Ir$_3$ScB (Pm$\bar{3}$m, no. 221) | r²SCAN | atomic volume: 14.0 Å^3/atom [measured: volume 12.79 Å³/atom (diffraction)]